DFT results

| Formula | Symmetry | System | Theory | Remark | Result | observed |
|---|---|---|---|---|---|---|
| Y<sub>2</sub>Cu<sub>2</sub>Al<sub>3</sub> | C2/m, monoclinic | - | DFT (r2SCAN) | metallic, and in good metals electrons carry most of the heat | Pugh's ratio B/G 1.81; longitudinal sound velocity 5.65 km s⁻¹; transverse sound velocity 3.19 km s⁻¹; mean sound speed 3.54 km s⁻¹; θ<sub>D</sub> 398 K; glass limit of κ<sub>lat</sub> 0.95 W/(m·K) | - |
| BaMgGe | P4/nmm | - | r²SCAN + spin-orbit coupling | The undoped crystal's own electrons and holes change the coefficient by 10 μV/K or more up to 10²⁰ per cm³ at 300 K, up to 10²⁰ at 600 K and up to 10²¹ at 900 K, and the second set's often at heavier doping and lower temperature too. Those values hang on the overlap, and on giving electrons and holes the same relaxation time. r2SCAN can close a real gap. HSE06 gives these bands no gap | intrinsic σ/τ along the a axis at 300 K 32 ×10¹⁸ per Ω m s; intrinsic σ/τ along the a axis at 600 K 34 ×10¹⁸ per Ω m s; intrinsic σ/τ along the a axis at 900 K 36 ×10¹⁸ per Ω m s; undoped electrical conductivity over relaxation time along the c axis at 300 K 11 ×10¹⁸ per Ω m s; undoped electrical conductivity over relaxation time along the c axis at 600 K 11 ×10¹⁸ per Ω m s; undoped electrical conductivity over relaxation time along the c axis at 900 K 11 ×10¹⁸ per Ω m s | - |
| Zr2SnC MAX phase | P63/mmc | - | DFT (r2SCAN) | - | elastic shear modulus 86.7 GPa; Young's modulus 215 GPa; Poisson's ratio (μ) 0.24; mass density 7.19 g cm⁻³; incompressibility K 137 GPa; A^U 0.05 | Young's modulus = 178 GPa (211 MAX phase), density = 7.16 g/cm³ |
| ordered AlP<sub>0.8</sub>As<sub>0.2</sub> | Imm2, orthorhombic | external pressure of 4 GPa | DFT-PBEsol | - | min. optical phonon freq. at Γ (imag. as negative) 82.02 cm⁻¹; directionally averaged lattice thermal conductivity κ<sub>L</sub> at 300 K 35.25 W/(m·K); lattice thermal conductivity (κ<sub>xx</sub> + κ<sub>yy</sub> + κ<sub>zz</sub>)/3 at 300 K with one isotope per element 35.25 W/(m·K) | - |
| Y6InBiC2 | Fm-3m | - | BEEF-vdW | - | formation energy -0.60 eV per atom | - |
| ZnInGaSe<sub>2</sub>S<sub>2</sub> | C2, monoclinic | - | DFT (r2SCAN) | - | electron effective mass at 5° from the normal to the ab plane 0.19 mₑ; electron effective mass at 5° from the a axis 0.20 mₑ; electron mass parallel to the b-axis 0.25 mₑ | - |
| trigonal SiO<sub>2</sub> (10-10)/orthorhombic CaTiO<sub>3</sub> (100) heterojunction | - | - | r²SCAN+rVV10 with HSE06 band edges | - | valence band offset ΔE<sub>v</sub> (positive if lower in CaTiO<sub>3</sub>) -1.11 eV; conduction band offset ΔE<sub>c</sub> (positive if lower in CaTiO<sub>3</sub>) 2.83 eV | - |
| V2Co21B6 | Fm-3m | - | DFT (r2SCAN) | - | mass density 8.37 g cm⁻³ | - |
| tetragonal SiS<sub>2</sub> | I-42d, tetragonal | - | DFT (r2SCAN) | - | volume per atom 22.3 Å³ per atom | volume = 21.34 Å³/atom (diffraction) |
| Sr<sub>3</sub>Ir<sub>2</sub>Ge<sub>4</sub> | C2/m, monoclinic | - | DFT (r2SCAN) | - | number of 5d electrons per iridium atom in filled states 8.3; E<sub>F</sub>-referenced center of mass of the occupied Ir 5d partial DOS -2.42 eV; number of 4s electrons per germanium atom in filled states 1.5; E<sub>F</sub>-referenced center of mass of the occupied Ge 4s partial DOS -8.66 eV; number of 4p electrons per germanium atom in filled states 3.1; E<sub>F</sub>-referenced center of mass of the occupied Ge 4p partial DOS -2.77 eV | - |
| InSiS<sub>3</sub> | P-31m, trigonal | biaxial ε<sub>∥</sub> = +0.5%, (0001) plane | vdW-DF3-opt2 | - | min. optical phonon freq. at Γ (imag. as negative) 45.34 cm⁻¹ | - |
| Nb2CoAl3 | P63/mmc | - | DFT (r2SCAN) | - | elastic shear modulus 102 GPa; Young's modulus 253 GPa; Poisson's ratio (μ) 0.24; mass density 6.10 g cm⁻³; incompressibility K 163 GPa; A^U 0.08 | - |
| V2FeCoIr2Al2 | P-4m2 | - | DFT (r2SCAN) | - | average atomic basin volume of vanadium from Bader analysis 9.2 Å^3; average atomic basin volume of iron from Bader analysis 13.0 Å^3; average atomic basin volume of cobalt from Bader analysis 13.4 Å^3; average atomic basin volume of iridium from Bader analysis 24.5 Å^3; average atomic basin volume of aluminum from Bader analysis 5.1 Å^3 | - |
| AgCuIn<sub>2</sub>Se<sub>4</sub> | I-42m, tetragonal | (1 0 0) surface plane, 11.8 Å thick film | DFT-PBEsol | - | VBM depth below vacuum 5.52 eV | - |
| hexagonal BaAg<sub>5</sub> (0001)/tetragonal TaO<sub>2</sub> (100) stack | - | - | r²SCAN+rVV10 | - | separation work 1.13 J m⁻²; minimum interfacial distance 2.59 angstrom; contact potential difference Φ(BaAg<sub>5</sub>) − Φ(TaO<sub>2</sub>) -1.53 eV | - |
| Ag2GeS3 | Cc | - | HSEsol | - | formation energy -0.31 eV per atom | Ag2GeS3 (Cmc21): formation enthalpy = -198 kJ/mol (298 K, EMF) |